Iridium's first ionization energy is 865 kJ/mol. Tables give the first ionization energy of platinum as 864 kJ/mol.